Calculations on LaCoZn2 (Cmcm) with DFT (r2SCAN) yield an energy of formation of -0.21 eV/atom.
With PET-OMat-S (machine-learned potential), we obtain for TaNbCN (Pmm2) an energy of formation of -0.75 eV/atom.
With optB86b-vdW, we obtain for B2 ScRu an energy of formation of -0.55 eV/atom. Experimentally, it has a formation enthalpy of -89 kJ/mol (powder, direct synthesis calorimetry).
Calculations on Sc2GeSe (P63/mmc) with DFT (PBEsol) yield an energy of formation of -1.29 eV/atom.
With DFT (r2SCAN), we obtain for Rh2IrPd intermetallic (R-3m) an energy of formation of 0.02 eV/atom.
With r2SCAN+rVV10, we obtain for francium protactinium telluride (Fr3PaTe4) (Cmmm) an energy of formation of -1.13 eV/atom.
Calculations on lithium manganate(V) (Pnma) with r2SCAN+U yield an energy of formation of -1.98 eV/atom.
Calculations on ytterbium magnesium rhenium oxide (Yb2MgReO6) (P21/c) with DFT (r2SCAN) yield an energy of formation of -2.84 eV/atom.
With DFT (r2SCAN), we obtain for magnesium gallium aluminum germanide (MgGaAlGe) (Pm) an energy of formation of 0.03 eV/atom.
With DFT (PBEsol), we obtain for hafnium ruthenium silicide (HfRuSi) (P-6m2) an energy of formation of -0.72 eV/atom.
With hybrid DFT (HSE06), we obtain for Li8Sn (I4/mmm) (remark: doubtful: it includes the strain energy of another functional's geometry) an energy of formation of -0.18 eV/atom.
Calculations on Sr2Au (Fm-3m) with hybrid DFT (HSE06) (remark: doubtful: it includes the strain energy of another functional's geometry) yield an energy of formation of -0.45 eV/atom.
With DFT (r2SCAN), we obtain for niobium rhodium boride (Nb2Rh6B) (Fm-3m) an energy of formation of -0.57 eV/atom.
Calculations on Rb2K2OAt2 (I4/mmm) with r2SCAN+rVV10 yield an energy of formation of -1.42 eV/atom.
With DFT (r2SCAN), we obtain for zinc hafnium tantalum nitride (Zn3HfTaN5) (P21) an energy of formation of -0.86 eV/atom.
Calculations on scandium indium gold selenide (Sc2InAuSe4) (P2/m) with DFT (r2SCAN) yield an energy of formation of -1.15 eV/atom.